First-principles data

- IrCu2Ga8 (space group C2/m): r2SCAN meta-GGA energy above the convex hull 102 meV/atom, cohesion energy 3.53 eV per atom, D(EF) 0.28 per eV per atom, Sommerfeld constant without mass enhancement 7.4 mJ/(mol K²), mass per unit volume 8.18 g/cm3, E_form (SOC) -0.102 eV per atom
- Na2Mg2RuH8 (space group Pbam): r2SCAN meta-GGA phonon contribution to the entropy (T = 50 K) 12 J/(mol K), phonon contribution to the entropy (T = 100 K) 48 J/(mol K), phonon contribution to the entropy (T = 200 K) 121 J/(mol K), phonon contribution to the entropy (T = 298 K) 183 J/(mol K), phonon contribution to the entropy (T = 600 K) 332 J/(mol K), phonon contribution to the entropy (T = 1000 K) 469 J/(mol K)
- SrCaGa2Si2 (space group P63/mmc): r2SCAN meta-GGA energy above the convex hull 0.0 meV/atom, cohesion energy 3.69 eV per atom, D(EF) 0.41 per eV per atom, Sommerfeld constant without mass enhancement 5.88 mJ/(mol K²), mass per unit volume 3.95 g/cm3
- Ti2V3W2 (space group R-3m): r2SCAN meta-GGA energy above the convex hull 33 meV/atom, cohesion energy 5.64 eV per atom, D(EF) 0.92 per eV per atom, Sommerfeld constant without mass enhancement 15.26 mJ/(mol K²), mass per unit volume 9.61 g/cm3, E_form (SOC) -0.010 eV per atom
- ScRh4 (space group I4/m), (110) surface, 4.3 Å film: PBEsol+DMFT electronic specific heat coefficient 28.180 mJ/(mol K²)
- K3NpO4(O2) (space group P2_1/c): r2SCAN meta-GGA phonon contribution to the entropy (T = 50 K) 31 J/(mol K), phonon contribution to the entropy (T = 100 K) 92 J/(mol K), phonon contribution to the entropy (T = 200 K) 198 J/(mol K), phonon contribution to the entropy (T = 298 K) 276 J/(mol K), phonon contribution to the entropy (T = 600 K) 433 J/(mol K), phonon contribution to the entropy (T = 1000 K) 556 J/(mol K)
- laurionite-type lead hydroxyiodide (Pb(OH)I): r2SCAN meta-GGA Cv (T = 50 K) 39.6 J/(mol K), Cv (T = 100 K) 55.2 J/(mol K), Cv (T = 200 K) 70.8 J/(mol K), Cv (T = 298 K) 78.8 J/(mol K), Cv (T = 600 K) 87.6 J/(mol K), Cv (T = 1000 K) 91.2 J/(mol K)
- arsenopyrite iron arsenic sulfide (FeAsS), external pressure of 4.5 GPa: DFT (PBEsol) frequency of the lowest Γ-point optical mode (negative values denote imaginary frequencies) 145.2 1/cm, direction-averaged CLTE at room temperature 6.218 ppm/°C, mean Gruneisen parameter ⟨γ⟩ (300 K) 1.353, heat capacity at room temperature under constant pressure 62.88 J/(mol K), entropy at 298.15 K 58.92 J/(mol K) [lab value: FeAsS (P21/c) at ambient pressure: linear thermal expansion coefficient 10.3 10⁻⁶/K (300 to 673 K, in situ synchrotron X-ray diffraction); FeAsS (arsenopyrite, P21/c) at ambient pressure: heat capacity 68.44 J/(mol K) (298 K), standard entropy 68.5 J/(mol K) (298 K)]